DFT results

## hexagonal MoN3Nb2 in P63/mmc
MACE-MPA-0 (machine-learned potential) results
remark: without LO-TO splitting
ω_max(Γ): 584 cm^-1

## trigonal Bi2O6Sr in P-31m, under biaxial strain of +3% in the (10-10) plane
DFT (PBEsol) results
remark: without LO-TO splitting
ω_max(Γ): 546 cm^-1

## monoclinic Li2O7W2 in C2
r2SCANh results
remark: without LO-TO splitting
ω_max(Γ): 927 cm^-1
experimental value: Li2O7W2 (P-1): highest zone-centre phonon 966 cm⁻¹ (powder, Raman spectroscopy)

## trigonal AuIn3Pd2 in P-3m1
BEEF-vdW results
remark: without LO-TO splitting
ω_max(Γ): 130 cm^-1

## rhombohedral CdIn4Sb4Se in R3m
DFT (PBEsol) results
remark: without LO-TO splitting
ω_max(Γ): 198 cm^-1

## ZrAuMg4 in P6/mmm
PET-OMAD-S (machine-learned potential) results
remark: without LO-TO splitting
ω_max(Γ): 328 cm^-1

## trigonal Al3Ni2Rh in P-3m1
HSE03 results
remark: without LO-TO splitting
ω_max(Γ): 346 cm^-1

## rhombohedral Al3AsInSb3 in R3m
DFT (PBEsol) results
remark: without LO-TO splitting
ω_max(Γ): 347 cm^-1

## Ta3Nb5Au2 in Amm2
DFT (PBEsol) results
remark: without LO-TO splitting
ω_max(Γ): 222 cm^-1

## rhombohedral AlCo5O8 in R-3m
r2SCAN+U results
remark: without LO-TO splitting
ω_max(Γ): 730 cm^-1

## K2NaLiZn2Te4 in C222
r2SCAN meta-GGA results
remark: without LO-TO splitting
ω_max(Γ): 341 cm^-1

## CoSnO3 in R-3
DFT (PBEsol) results
remark: without LO-TO splitting
ω_max(Γ): 572 cm^-1

## Ba3Cu2O5 in Immm
r2SCAN meta-GGA results
remark: without LO-TO splitting
ω_max(Γ): 491 cm^-1

## K2TeO4 in I4/mmm
SevenNet-0 (machine-learned potential) results
remark: without LO-TO splitting
ω_max(Γ): 668 cm^-1

## δ-HfN, +5.4% shear, axes [001] and [110]
DFT (PBEsol) results
remark: without LO-TO splitting
ω_max(Γ): 513 cm^-1

## hexagonal Al3Ir2NiTi3 in P-62m, under biaxial strain of +3% in the (0001) plane
MACE-MPA-0 (machine-learned potential) results
remark: without LO-TO splitting
ω_max(Γ): 275 cm^-1

## hexagonal BaMgOPo in P63mc
r2SCAN meta-GGA results
remark: without LO-TO splitting
ω_max(Γ): 632 cm^-1

## PbZn3S2Se2 in Pm
HISS results
remark: without LO-TO splitting
ω_max(Γ): 335 cm^-1

## TaGe2 in P6222, at 10 GPa
HSE12s results
remark: without LO-TO splitting
ω_max(Γ): 279 cm^-1

## ZnInAsSe in R3m
MACE-MPA-0 (machine-learned potential) results
remark: without LO-TO splitting
ω_max(Γ): 230 cm^-1

## tetragonal CrLaRh6 in P4/mmm
HSE06 hybrid DFT results
remark: without LO-TO splitting
ω_max(Γ): 255 cm^-1

## monoclinic Ag3AlGa2O6 in C2/m
MACE-MPA-0 (machine-learned potential) results
remark: without LO-TO splitting
ω_max(Γ): 620 cm^-1

## rhombohedral Cd5SSe5Zn in R3, under biaxial strain of -1% in the (0001) plane
PET-OMAD-S (machine-learned potential) results
remark: without LO-TO splitting
ω_max(Γ): 276 cm^-1

## SnSi3Ge6 in Cm
HSE06 hybrid DFT results
remark: without LO-TO splitting
ω_max(Γ): 406 cm^-1